Simulation summary

Formula	Symmetry	Case	Method	Remark	Result	observed
FeIrZn	Imm2	-	DFT (r2SCAN)	-	magnetisation 1.07 T; spin polarisation at Fermi level -47 %	-
Ti3C2N	Immm	-	DFT (r2SCAN)	-	absorption of a small sphere in water (400 to 700 nm) 11 μm²/μm³; absorption of a small sphere in water (700 to 1350 nm) 12 μm²/μm³	-
Sr3Al2TiO9	P-3m1	-	hybrid DFT (HSE06)	-	theoretical gap of one spin 5.21 eV	-
Mg2 Ni1 O6 W1	#146	-	r²SCAN+U	-	electron density of states mass 11 m_e; effective density of conduction states at 300 K 9.2e+20 per cm³; distance to the next conduction band of its spin 0.05 eV; hole mass 5.6 m_e; hole density of states mass 11 m_e; effective density of valence states at 300 K 9.5e+20 per cm³	-
Pr2Ti2O5S2	I4/mmm	electrons	r²SCAN+SOC	The undoped crystal's own electrons and holes change the coefficient by 10 μV/K or more up to 10¹⁸ per cm³ at 900 K, and the second set's often at heavier doping and lower temperature too. Those values hang on the gap, and on giving electrons and holes the same relaxation time. r2SCAN usually makes a gap too narrow. In the DFT code and without spin-orbit coupling, HSE06 gives these bands a gap of 2.05 eV	Seebeck coefficient at 300 K (doping 1e+18 per cm³) -567 μV/K; Seebeck coefficient at 300 K (doping 1e+19 per cm³) -369 μV/K; Seebeck coefficient at 300 K (doping 1e+20 per cm³) -176 μV/K; Seebeck coefficient at 300 K (doping 1e+21 per cm³) -33 μV/K	-
B2 Ti1 V1	#38	superlattice with 3/3 periodicity	PET-OMAD-S (machine-learned potential)	-	volume 10 Å³/atom	-
Rh2SiAs	Pmc21	-	DFT (r2SCAN)	-	plasma frequency 3.73 eV; rms Fermi velocity 7.18 ×10⁵ m/s; resistivity times mean free path 25.6 ×10⁻¹⁶ Ω m²; lowest plasma frequency 2.79 eV; highest plasma frequency 4.86 eV; resistivity times mean free path along best axis 15.0 ×10⁻¹⁶ Ω m²	-
Np3 O12 Rb2 Y1	#12	-	DFT (r2SCAN)	-	formation energy -2.9 eV/atom	-
C3 Nb3 Ta2 V1	#156	-	r²SCAN+D3(BJ)	-	density of states within about 0.2 eV of the Fermi level 0.300 states/eV per atom	-
Y2ZrGeTe6	C2	-	r²SCAN+rVV10	-	density 5.58 g/cm³; energy above competing phases 63 meV/atom; cohesive energy 4.49 eV/atom	-
C8H12O4	P-1	-	r²SCAN+D3(BJ)	-	theoretical band gap 3.7 eV	-
Ni1 Pt5 Ti6	#12	-	DFT (r2SCAN)	-	nearest neighbours (Ti–Ni) 2.72 Å; nearest neighbours (Ti–Pt) 2.72 Å	-
Nb1 Ni9 Si2	#123	-	DFT (r2SCAN)	-	states at the Fermi level per eV per atom of its element (Nb 4d) 0.28; states at the Fermi level per eV per atom of its element (Ni 3d) 0.32; states at the Fermi level per eV per atom of its element (Si 3p) 0.30	-
Ag2 Hg1 S2 Sn1 Te2	#5	substitutional Al on the Sn site, in the growth regime where the defect forms most readily	r²SCAN+rVV10 with HSE06 band edges	-	formation energy with Fermi level at valence band top (charge 0) 1.09 eV; formation energy with Fermi level at valence band top (charge -1) 1.21 eV	-
post-perovskite NaIrO3	-	-	hybrid DFT (HSE06)	-	theoretical band gap with spin-orbit coupling 0.62 eV; theoretical least direct gap with spin-orbit coupling 0.91 eV	-
FeIn3	P42/mnm	on the lattice of RuIn3	hybrid DFT (HSE06)	-	density of states within about 0.4 eV of the Fermi level 0.319 states/eV per atom; spin polarisation near the Fermi level 8.16 %; largest spin moment on one atom 2.942 μB	-
Ca2MoO4	Pbca	-	DFT (r2SCAN)	-	shear modulus 56 GPa; Young's modulus 149 GPa	-
Ca2 Na3 S6 U1	#12	-	DFT (r2SCAN)	-	energy above hull 0.0 meV/atom; cohesive energy 4.45 eV/atom; density 3.49 g/cm³; formation energy with spin-orbit coupling -1.913 eV/atom	-
Al6 Cu1 La1	#123	-	DFT (r2SCAN)	-	wavelength (dip in reflectance) 650 nm; reflectance (dip in reflectance) 57 %	-
Ag1 Ba1 Cu1 S4 V1	#5	-	DFT (LDA)	doubtful: it includes the strain energy of another functional's geometry	formation energy -0.9 eV/atom	-
Mg6Ge2Si	Immm	-	DFT (r2SCAN)	-	hole mass (along a) 0.36 m_e; hole mass (along b) 0.36 m_e; hole mass (along c) 0.37 m_e	-
Al2BiP	I-42d	Pt on Al's site	r²SCAN+rVV10, against HSE06's band edges	-	defect's acceptor level, above the valence-band top 1.02 eV; defect's deepest level, from the nearer band edge 0.44 eV	-
Ba3 O9 Ta2 V1	#164	temperature: 300 K	r²SCAN+U	-	lattice thermal conductivity 7.2 W/(m K); isotopically pure lattice thermal conductivity 7.3 W/(m K); lattice thermal conductivity in 100 nm grains 4.8 W/(m K); lattice thermal diffusivity 2.9 mm²/s; isochoric heat capacity 2.45 MJ/(m³ K); heat capacity weighted anharmonic linewidth percent of frequency 1.3	-
calcium metagermanate perovskite	#62	-	r²SCAN+D4	-	formation energy -2.5 eV/atom	CaGeO3 (P-1): formation enthalpy = -1280 kJ/mol, or -2.66 eV/atom (298 K, thermochemical tables)
Al4 Ga5	#139	-	DFT (r2SCAN)	-	resistivity times mean free path along worst axis 6.27 ×10⁻¹⁶ Ω m²	-
ordered RbMgP0.5Sb0.5	#99	-	DFT (PBEsol)	-	hole mass (harmonic mean over directions) 0.533 m_e; shear modulus (Hill average) 16.49 GPa; Young's modulus (Hill average) 40.40 GPa; elastic constant C11 60.56 GPa; elastic constant C12 7.94 GPa	-
ordered Ge0.75Si0.25O2	#154	-	r²SCAN shifted to the HSE06 gap	-	refractive index at long wavelengths 1.64; electronic permittivity 2.68; refractive index at 589 nm 1.65; birefringence at long wavelengths 0.013; birefringence at 589 nm 0.014; Abbe number 60	-
Ca1 Mg1 O4 Sn1	#74	-	DFT (r2SCAN)	-	distance to the next valence band 0.09 eV	-
Heusler Co2TiAl	#225	-	DFT (r2SCAN)	without LO-TO splitting	highest zone-center phonon frequency 364 cm-1	-
B4 Fe5 Zr2	#69	-	DFT (r2SCAN)	-	quadrupole coupling size (B) 1.02 MHz; highest NQR line (B) 0.540 MHz	-
La2ScSn	P4/mmm	-	DFT (r2SCAN)	-	mean Bader charge (La) 0.56 e; mean Bader charge (Sc) 0.84 e; mean Bader charge (Sn) -1.97 e	-
rhombohedral CuAlO2(01-12) with a Re(10-10) overlayer	-	-	r²SCAN+rVV10 with HSE06 band edges	this method failed a lab check: a barrier's change between two metals on one substrate	electron barrier 1.55 eV; hole barrier 1.94 eV	-